Computed values

crystal & space group & case & theory & remark & result & measured \\
\hline
NaTa3N5 & Cmcm & - & r2SCAN meta-GGA & - & density of states at the Fermi energy including spin-orbit interaction 0.26 per eV per atom; spin-orbit-corrected cohesive energy E$_{coh}$ 6.45 eV atom⁻¹ & - \\
rock-salt ThSe & - & - & r²SCAN+rVV10 & - & bandgap calculated with spin–orbit coupling (SOC) 0.00 eV & band gap = 0 eV (a metal, no gap) \\
Pd2InAl & P4/mmm & - & r2SCAN meta-GGA & - & free-carrier plasma frequency 7.41 eV; root mean square (RMS) electron velocity on the Fermi surface 10.6 ×10⁵ m/s; ρλ 9.70 ×10⁻¹⁶ Ω m²; ħω_p,min 6.74 eV; highest plasma frequency ω$_p$ in any direction 7.73 eV; product of resistivity and electron mean free path along the most favourable axis 8.86 ×10⁻¹⁶ Ω m² & - \\
Zr$_6$NbIn$_5$ & Cmmm & - & r2SCAN meta-GGA & - & imaginary dielectric function ε$_2$ (interband only) at 0.5 eV 69; imaginary dielectric function ε$_2$ (interband only) at 0.75 eV 43; imaginary dielectric function ε$_2$ (interband only) at 1 eV 33; imaginary dielectric function ε$_2$ (interband only) at 1.25 eV 28; imaginary dielectric function ε$_2$ (interband only) at 1.5 eV 26; imaginary dielectric function ε$_2$ (interband only) at 2 eV 21 & - \\
Zr$_3$ZnN & Cmcm & - & linear response in r²SCAN & - & total EPC strength 0.52 & - \\
melt-quenched amorphous AlN & - & aluminum self-interstitial ($\mathrm{Al_{i}}$), mean value for the sites sampled & HSE06 hybrid DFT & this method failed its lab check in oxides; a learned potential made the glass; only 3 of 6 sites gave a value & U_eff (q = +2) -0.11 eV & - \\
Sr$_2$UAmO$_6$ & P2$_1$/c & - & r²SCAN+U & - & effective valence band density of states (300 K) 7.4e+20 cm⁻³; energy separation to the next valence band of the same spin 0.00 eV; energy distance to the opposite-spin VBM 2.32 eV & - \\
Mg$_5$Au$_4$Ga$_4$ & I4/m & - & r2SCAN meta-GGA & - & unscreened free-carrier plasma energy ħω_p 5.88 eV; lowest unscreened intraband plasma energy over electric-field directions 5.43 eV; lowest plasmon energy ħω_pl 11.58 eV; −Re(ε)/Im(ε) at a wavelength of 633 nm 1.1; solar absorptance of an opaque sample 20 %; T$_{vis}$ of a 10 nm film 17 % & - \\
Sr$_3$Cu$_2$O$_5$ & Immm & - & DFT (PBEsol) & - & bulk modulus B 113 GPa & - \\
BaAgIn2 & R3m & - & r2SCAN meta-GGA & - & formation energy -0.4 eV atom⁻¹ & - \\
LaMnAgSi$_2$ & I-4m2 & - & r²SCAN + SOC & - & Ag orbital moment for magnetization along the c axis 0.007 μB; Ag orbital moment for magnetization along the a axis 0.004 μB & - \\
orthorhombic BeSiN2 & Pna21 & +1.6% biaxial strain in the (001) plane & evGW0@r²SCAN & - & computed minimum vertical band gap 7.272 eV & - \\
La3Zn3Ge2SbO14 & P321 & - & r2SCAN meta-GGA & - & cell volume per atom 14 Å^3/atom & La3Zn3Ge2SbO14 (C2): volume = 13.53 Å³/atom (diffraction) \\
Pt$_4$GeTe$_5$ & R-3m & -2.4% biaxial strain parallel to (11-20) & DFT (PBEsol) & - & density of states within about 0.2 eV of the Fermi energy 0.473 states/eV per atom; strain energy per atom 13.34 meV/atom; average in-plane normal stress (+ tensile, − compressive) -4.193 GPa & - \\
Sr$_2$Zr$_3$O$_8$ & C2/m & oxygen monovacancy (VO), Wyckoff 4i, x = 0.4, y = 0, z = 0.55, growth conditions giving the defect its lowest formation energy & r²SCAN with HSE06 band edges & further charges may be stable & formation energy for E$_F$ in the middle of the band gap -0.85 eV & - \\
antifluorite K2O & Fm-3m & - & HSE06 hybrid DFT & - & formation energy -1.0 eV atom⁻¹ & formation enthalpy = -361.5 kJ/mol (298 K) \\
ZnPbTe$_2$ & P-4m2 & - & DFT-LDA & - & cell volume per atom 35 Å^3/atom & - \\
Ba$_2$Mg$_{12}$Pt$_7$ & P-6 & - & r2SCAN meta-GGA & metallic, and in good metals electrons carry most of the heat & B/G 2.63; longitudinal sound velocity 3.79 km/s; transverse elastic wave velocity v$_t$ 1.90 km/s; average acoustic velocity 2.13 km/s; Θ$_D$ 232 K; minimal lattice thermal conductivity (k$_{min}$) 0.56 W/(m K) & - \\
YScSe$_3$ & R3 & - & r²SCAN+rVV10 shifted to the HSE06 gap & - & computed absorption onset relative to the band gap 0.21 eV; photon energy at which the direct absorption coefficient reaches 10 μm⁻¹ 2.73 eV; absorption coefficient at 589 nm from direct transitions 0.00 per μm; ideal solar cell efficiency for a 0.5 μm thick absorber with direct absorption only 13.1 % & - \\
EuNi$_5$In & R-3m & - & r2SCAN meta-GGA & - & V$_{zz}$(In) -2.20 ×10²¹ V/m²; asymmetry parameter η of the In EFG tensor 0.00; modulus of the indium nuclear quadrupole coupling e²Qq/h 41.1 MHz; highest ν$_{NQR}$(In) 6.85 MHz & - \\
Sc4CoRh2Ga & R-3m & - & r2SCAN meta-GGA & - & cell volume per atom 17 Å^3/atom & - \\
Ba$_6$NiRh & R-3 & - & r2SCAN meta-GGA & - & product of resistivity and electron mean free path along the least favourable axis 61.3 ×10⁻¹⁶ Ω m²; spin polarization of the current 13 % & - \\
BaCuZn2F8 & P-1 & - & r²SCAN+U & - & modulus of the copper nuclear quadrupole coupling e²Qq/h 120 MHz; highest ν$_{NQR}$(Cu) 69.0 MHz; V$_{zz}$(Zn) 6.81 ×10²¹ V/m²; asymmetry parameter η of the Zn EFG tensor 0.31; modulus of the zinc nuclear quadrupole coupling e²Qq/h 20.1 MHz; highest ν$_{NQR}$(Zn) 5.91 MHz & - \\
BaIn2Bi & Cmcm & - & r²SCAN+rVV10 & - & mean atoms-in-molecules (AIM) basin volume for Ba 31.1 Å³; mean atoms-in-molecules (AIM) basin volume for In 30.7 Å³; mean atoms-in-molecules (AIM) basin volume for Bi 43.0 Å³ & - \\
PtS$_2$Cl$_6$ & P-1 & under an applied pressure of 8 GPa & r²SCAN+D3(BJ) & - & lowest zone-center optical phonon frequency (negative if imaginary) 78.97 cm^-1 & - \\
Co$_2$PdFe$_9$ & P4/mmm & - & EAM (force field) & - & bulk modulus B 181 GPa & - \\
CaLu$_2$SbN & P4/mmm & - & r²SCAN+SOC & - & cell volume per atom 21 Å^3/atom & - \\
Cd$_2$GeI$_6$ & R-3m & - & HSE06 hybrid DFT & - & computed smallest valence-to-conduction band separation at the same k-point 2.99 eV; bandgap calculated with spin–orbit coupling (SOC) 2.57 eV; computed lowest direct bandgap including spin-orbit interaction 2.76 eV & - \\
La$_6$PtAs$_2$ & P-62m & - & r²SCAN+rVV10 & - & product of resistivity and electron mean free path along the least favourable axis 38.6 ×10⁻¹⁶ Ω m²; spin polarization of the current 9 % & - \\
Cr$_2$GeO$_4$F$_2$ & Pnma & - & r²SCAN+U & - & CBM effective mass 3.50 m_0 & - \\
TaVRh & P4mm & - & r2SCAN meta-GGA & - & computed VBM–CBM gap 0.0 eV & - \\
HgP$_2$H$_4$ & Cc & - & r²SCAN shifted to the HSE06 gap & - & photon energy at which the direct absorption coefficient reaches 1 μm⁻¹ 3.37 eV; computed absorption onset relative to the band gap 0.08 eV; photon energy at which the direct absorption coefficient reaches 10 μm⁻¹ 3.71 eV; absorption coefficient at 589 nm from direct transitions 0.00 per μm; ideal solar cell efficiency for a 0.5 μm thick absorber with direct absorption only 1.8 % & - \\